Formula	Symmetry	System	experimental value	Theory	Remark	Result
triclinic MnFe3Sb2(PO4)6	P1, #1	-	-	r2SCAN+U	-	magnitude of the Mn spin magnetic moment with spin-orbit coupling 3.31 μ_B; total spin moment M_spin with spin–orbit coupling (SOC) 1.00 μB per formula unit
cubic Na6Au2O	Fm-3m, #225	-	-	r²SCAN	-	plasma frequency ωp 2.96 eV; Fermi velocity vF (rms) 5.73 ×10⁵ m/s; ρ0 × λ 32.6 ×10⁻¹⁶ Ω m²
monoclinic Ca2HfZrAs4	P2/m, #10	-	-	r²SCAN	-	single-crystal elastic constant C46 19.4 GPa
SrSe	P63/mmc	-	SrSe (Fm-3m): volume 30.23 Å³/atom (diffraction)	r²SCAN	-	V/N 31.1 Å^3/atom
tetragonal Ti4NbN5 (310) surface	I4/m, #87	-	-	r²SCAN	-	work function 2.80 eV
orthorhombic Ba2SnTe5	Pnma, #62	-	-	r2SCAN+rVV10	-	B/G 1.64; longitudinal sound velocity 3.07 km/s; transverse sound velocity 1.78 km/s; average speed of sound 1.97 km/s; Debye temp. 177 K; minimum lattice thermal conductivity 0.33 W/m-K
orthorhombic RhPtZnIn	Pmmm, #47	-	-	r²SCAN	-	single-crystal elastic constant C44 87.7 GPa; single-crystal elastic constant C55 87.0 GPa; single-crystal elastic constant C66 93.6 GPa
Na2InNp3Te6	C2/m	-	-	r2SCAN+rVV10	-	E_coh 4.08 eV per atom; density 6.74 g/cm³
rhombohedral Sr3CaI8	R-3m, #166	-	-	r2SCAN+rVV10	-	absolute value of the nuclear quadrupole coupling constant of calcium 0.255 MHz; position of the highest-frequency peak in the calcium NQR spectrum 0.055 MHz
cubic ZnBe3Se4	P-43m, #215	substitutional fluorine impurity at the selenium site	-	HSE	-	trap level Et − Ev (+1/−1) 2.25 eV; trap depth Ec − Et (+1/−1) 1.31 eV
PtCu12Au3	P4/mmm	-	-	r²SCAN	-	bulk modulus B0 169 GPa
YPdTeO6	P-31c	-	-	r²SCAN	has imaginary modes; without LO-TO splitting	maximum zone-center phonon frequency (no LO-TO splitting) 715 cm^-1
HfOSe	P213	electrons	-	r2SCAN + SOC	-	Seebeck coefficient S at T = 900 K and doping concentration 1e+18 cm⁻³ -760 μV K⁻¹; Seebeck coefficient S at T = 900 K and doping concentration 1e+19 cm⁻³ -562 μV K⁻¹; Seebeck coefficient S at T = 900 K and doping concentration 1e+20 cm⁻³ -365 μV K⁻¹; Seebeck coefficient S at T = 900 K and doping concentration 1e+21 cm⁻³ -177 μV K⁻¹
triclinic Y4Hf3O12	P-1, #2	conduction electrons	-	r2SCAN + SOC	-	Seebeck coefficient S at T = 600 K and doping concentration 1e+18 cm⁻³ -710 μV K⁻¹; Seebeck coefficient S at T = 600 K and doping concentration 1e+19 cm⁻³ -512 μV K⁻¹; Seebeck coefficient S at T = 600 K and doping concentration 1e+20 cm⁻³ -315 μV K⁻¹; Seebeck coefficient S at T = 600 K and doping concentration 1e+21 cm⁻³ -125 μV K⁻¹
tetragonal TaMoVCrC2	P4mm, #99	uniaxial [110] strain of +2%	-	r²SCAN	-	lowest zone-center optical phonon frequency (negative if imaginary) 139.7 cm^-1
LaICl2	P21/m	-	-	r2SCAN+rVV10 shifted to the HSE06 gap	-	index of refraction for a-polarized light (589 nm) 2.07; refractive index nb at 589 nm 2.14; n(589 nm, E ⊥ ab) 2.15
orthorhombic LuBiS3	Pnma, #62	-	-	r2SCANh, of the electrons alone, at long wavelengths	-	optical birefringence 0.032; real part of the refractive index 2.757
trigonal LiLa3B2O8	P-3m1, #164	-	-	r²SCAN	-	me* (∥ ab) 1.6 mₑ; effective electron mass in the c direction 4.0 mₑ
kawazulite (Bi2Te2Se)	-	-	-	r2SCAN + SOC	The undoped crystal's own electrons and holes change the coefficient by 10 μV/K or more up to 10¹⁸ per cm³ at 300 K, up to 10¹⁹ at 600 K and up to 10²⁰ at 900 K, and the second set's often at heavier doping and lower temperature too. Those values, of which some even have their sign reversed, hang on the gap, and on giving electrons and holes the same relaxation time. r2SCAN usually makes a gap too narrow. HSE06 gives these bands a gap of 0.27 eV	conductivity-to-relaxation-time ratio (undoped, a direction, 300 K) 0.070 ×10¹⁸ per Ω m s; conductivity-to-relaxation-time ratio (undoped, a direction, 600 K) 1.4 ×10¹⁸ per Ω m s; conductivity-to-relaxation-time ratio (undoped, a direction, 900 K) 4.6 ×10¹⁸ per Ω m s; ratio of c-axis electrical conductivity to relaxation time at 300 K without doping 0.013 ×10¹⁸ per Ω m s; ratio of c-axis electrical conductivity to relaxation time at 600 K without doping 0.28 ×10¹⁸ per Ω m s; ratio of c-axis electrical conductivity to relaxation time at 900 K without doping 0.97 ×10¹⁸ per Ω m s
Ag2CdSnSe3S	Cm	-	-	Meep, on r2SCAN+rVV10 with the gap of HSE06	-	wire-grid polarizer extinction ratio at 365 nm 7.5 dB; TM transmittance of the wire-grid polarizer at 365 nm 82 %
tetragonal SrAg4Zn2	I4/mmm, #139	-	-	r²SCAN	-	electric field gradient Vzz at Sr -1.64 ×10²¹ V/m²; EFG asymmetry parameter η at the Sr site 0.00; absolute value of the nuclear quadrupole coupling constant of strontium 12.1 MHz; position of the highest-frequency peak in the strontium NQR spectrum 2.02 MHz; electric field gradient Vzz at Ag 6.80 ×10²¹ V/m²; EFG asymmetry parameter η at the Ag site 0.66
monoclinic C12H16K2N12O16Zn	C2/m, #12	-	-	r2SCAN+rVV10 shifted to the HSE06 gap	-	n∞ 1.68; electronic dielectric constant 2.82; real part of the complex refractive index at 589 nm 1.70; long-wavelength refractive-index anisotropy 0.313; birefringence (λ = 589 nm) 0.336; Abbe value 43
hexagonal La3AgGeS7	P63, #173	-	-	r²SCAN	-	static dielectric constant κ 15.5
cubic europous fluoride	-	-	C44 29.91 GPa (single crystal)	r2SCAN0	-	elastic constant C33 128 GPa; elastic constant C44 33.0 GPa; elastic constant C66 33.0 GPa